{"formula": "ordered ZnBe2Se0.5S2.5", "sg": "Cm", "xc": "r2SCAN+rVV10", "V/N [Å3/atom]": 16.3}
{"formula": "Cs2Li4BiSb", "sg": "Pmm2", "xc": "r2SCAN", "V/N [Å3/atom]": 32.9}
{"formula": "Lu7Bi8AlO32", "sg": "C2", "xc": "B3LYP", "V/N [Å3/atom]": 13.5}
{"formula": "NaFeCmWO6", "sg": "P21", "xc": "r2SCAN+U", "V/N [Å3/atom]": 12.0}
{"formula": "MgZr3C", "sg": "Pm-3m", "xc": "r2SCAN", "V/N [Å3/atom]": 19.4}
{"formula": "LaGaOSe2", "sg": "Pca21", "xc": "r2SCAN+rVV10", "V/N [Å3/atom]": 21.6}
{"formula": "bismuth tantalate", "sg": "I41/amd", "xc": "LAK", "V/N [Å3/atom]": 16.1, "experiment": "BiTaO4 (Pnna): volume = 13.72 Å³/atom (diffraction)"}
{"formula": "MoSn2", "sg": "P6222", "xc": "r2SCAN", "V/N [Å3/atom]": 20.8}
{"formula": "MoRu", "sg": "Pmmn", "xc": "TM", "V/N [Å3/atom]": 14.6}
{"formula": "Sc4GeSiC", "sg": "Cmcm", "xc": "r2SCAN", "V/N [Å3/atom]": 18.9}
{"formula": "LaAuZn2", "sg": "F-43m", "xc": "r2SCAN", "V/N [Å3/atom]": 21.1}
{"formula": "BaPdAl", "sg": "Pbcm", "xc": "r2SCAN", "V/N [Å3/atom]": 25.1}